Computed values

Crystal	Space group	System	Method	Remark	Result	measured
TaSe2	C2/m	-	r2SCAN+rVV10	-	n(Ta 5d) per atom summed over filled states 3.8; n(Se 4p) per atom summed over filled states 4.4; band center ε_4p − E_VBM of occupied Se states -3.54 eV	-
skutterudite Sn3Ir2S3	-	-	r2SCAN shifted to the HSE06 gap	-	refractive index perpendicular to the c axis at 589 nm 4.06; refractive index along the c axis at 589 nm 4.17	-
As1 Ge2 Sr5	I4/mcm	-	r²SCAN	-	electric field gradient (EFG) Vzz at germanium nuclei 13.3 ×10²¹ V/m²; ηQ(Ge) 0.26; absolute value of the nuclear quadrupole coupling constant of germanium 62.8 MHz; max. NQR freq. (Ge) 10.4 MHz; electric field gradient (EFG) Vzz at arsenic nuclei 2.89 ×10²¹ V/m²; ηQ(As) 0.00	-
copper arsenate	P-1	(0 0 1) slab, terminated by 2 O over Cu	r²SCAN	-	magnetic moment within the atomic spheres of the uppermost Cu atoms 0.63 μB	-
C20H2O10N20Se18	P-1	-	r2SCAN+D4	-	volume 16 Å³/atom	-
SrGeTeO6	P-31c	-	r²SCAN	-	theoretical VBM–CBM gap 4.0 eV	-
LaPd4Si2	P42/mnm	-	r²SCAN	-	formation enthalpy -0.8 eV per atom	-
Cu1 Pd1 Pt1 Sb1	F-43m	-	r²SCAN	-	imaginary dielectric function ε2 (interband only) at 0.5 eV 95; imaginary dielectric function ε2 (interband only) at 0.75 eV 49; imaginary dielectric function ε2 (interband only) at 1 eV 22; imaginary dielectric function ε2 (interband only) at 1.25 eV 8.3; imaginary dielectric function ε2 (interband only) at 1.5 eV 5.3; imaginary dielectric function ε2 (interband only) at 2 eV 13	-
ordered K2CuSb0.5As0.5	Amm2	-	r2SCAN+rVV10	-	DOS effective mass md* of the conduction band 0.48 m₀; effective density of states in the conduction band at room temperature 8.4e+18 per cm³; splitting between the lowest and second-lowest conduction bands 0.37 eV; effective mass of holes 1.4 m₀; m*_DOS,h 3.2 m₀; effective density of states for holes at room temperature 1.4e+20 per cm³	-
γ-silicon nitride	Fd-3m	+3% biaxial strain parallel to (111), zero out-of-plane strain	rev-vdW-DF2	-	theoretical VBM–CBM gap 2.8 eV	unstrained Si3N4 (Fd-3m): band gap = 5.05 eV
Al1 Ir4 Ta3	P4/mmm	-	r2SCAN, at 300 K with vibrations	-	mean atomic volume at room temperature (r²SCAN, lattice vibrations included) 15.34 Å³/atom	-
B5 Hf2 Pb1 Zr1	P-6m2	-	r²SCAN	-	modulus of rigidity (G) 101 GPa; Young modulus 239 GPa	-
Ag1 Ca1 Cl1 Te1	R-3m	-	rVV10	-	compression modulus 44 GPa	-
BaAl2	Fd-3m	-	r²SCAN	-	⟨q_Bader⟩(Ba) 0.99 e; ⟨q_Bader⟩(Al) -0.49 e	-
barium oxide	P6_3/mmc	-	HSE	-	theoretical minimum vertical gap between the valence and conduction bands 3.74 eV	BaO (NaCl type, Fm-3m): smallest direct gap = 3.98 eV (single crystal, 2 K, direct gap at X point)
Cu1 S7 Sm3 Sn1	P6_3	-	r²SCAN	-	dominant Raman mode frequency 347 cm⁻¹; % of total integrated Raman intensity in the dominant peak 48; scattering efficiency of the strongest Raman line 2900 ×10⁻⁹ per cm per sr; total Raman scattering efficiency S 6000 ×10⁻⁹ per cm per sr; ⟨ε∞⟩ 7.08	-
Ag1 Ga1 S4 Si1	I-4	-	r²SCAN	-	volume 22 Å³/atom	-
NbV5Mo2	I4/mmm	-	r²SCAN	-	orbital-resolved DOS at EF for Nb 4d (eV⁻¹ per Nb atom) 0.61; orbital-resolved DOS at EF for V 3d (eV⁻¹ per V atom) 1.05; orbital-resolved DOS at EF for Mo 4d (eV⁻¹ per Mo atom) 0.50	-
BeCd4Se5	I-4	-	HSE	-	formation enthalpy -0.8 eV per atom	-
MgHg4STe4	I-4m2	+1.5% biaxial strain in the (001) plane	r²SCAN	without LO-TO splitting	highest Γ-point phonon frequency 262 cm⁻¹	-
Ni6 Pt1	C2/m	-	r2SCAN+SOC	-	spin magnetization 0.72 T	-
BeMn3O6	R3	-	GGA-PBEsol	-	formation enthalpy -1.9 eV per atom	-
La3 Pt4 Zn4	Immm	-	r²SCAN	-	volume 20 Å³/atom	-
Ag3BiSe4	P-43m	-	SG4	-	average DOS within approximately ±0.2 eV of the Fermi level 0.592 states/eV per atom; Hill-averaged shear modulus GH 7.79 GPa; VRH-averaged elastic modulus E 22.28 GPa; elastic modulus C11 59.28 GPa; elastic modulus C12 50.83 GPa; elastic modulus C44 11.72 GPa	-
Br4 Cd1 Na2	Cmmm	Cd_i^{×}, 28 atoms per supercell	HSE	-	theoretical largest energy gap near the Fermi level 2.633 eV; theoretical E_LUMO − E_HOMO 1.425 eV	-
C18H10Cl2O2S2	P-1	at 0.5 GPa	HSE06+D3	-	d_max from O to its first coordination shell 1.224 Å; dilatation ΔV/V -4.048 %	-
ordered In0.5Ga0.5N	I-42d	Ce_In	r2SCAN with HSE06 band edges	further charges may be stable	zero-phonon energy for hole capture at a centre of charge 0 1.29 eV; lattice reorganization energy λ (h⁺ capture, initial q = 0) 0.29 eV; mean energy of the phonons coupled to hole capture by a centre of charge 0 69 meV; lower-bound estimate of the Huang–Rhys parameter S for hole trapping in charge state 0 4.2; classical barrier for nonradiative hole capture in charge state 0 0.87 eV; vertical emission energy for radiative hole capture by the 0 state 1.00 eV	-
LaCrReO6	P-31c	-	HSE	-	theoretical minimum vertical gap between the valence and conduction bands 1.48 eV	-
La6MgGe2S14	P3	at 600 K	r²SCAN	-	a-axis lattice thermal conductivity of a single 100 nm grain 0.83 W m-1 K-1; lattice thermal conductivity κL of an individual 100 nm crystallite along the b axis 0.83 W m-1 K-1; single-grain lattice thermal conductivity κl (c axis, 100 nm grain) 1.1 W m-1 K-1	-
WC-type niobium nitride	-	applied [11-20]–[1-100] shear of +4.5%	r²SCAN	doubtful	electron-phonon resistivity at 300 K 23 μΩ·cm	unstrained NbN (phase not stated): resistivity = 58 μΩ cm
Ag3 Al2 Sr1	Cmcm	-	r²SCAN	metallic, and in good metals electrons carry most of the heat	B/G ratio 2.22; P-wave velocity VP 4.11 km/s; speed of sound (transverse waves) 2.18 km/s; average speed of sound 2.44 km/s; ΘD 261 K; minimum lattice contribution to the thermal conductivity 0.61 W m-1 K-1	-
Mg1 Te2 Tl2	Ibam	-	r2SCAN+rVV10 shifted to the HSE06 gap	-	theoretical excess of the optical onset over the energy gap 0.09 eV; energy at which direct absorption first reaches 10 per micrometre 2.25 eV; optical absorption coefficient for vertical transitions at a wavelength of 589 nm 7.5 per μm; photovoltaic efficiency limit of a 0.5 μm film from direct optical transitions 24.8 %	-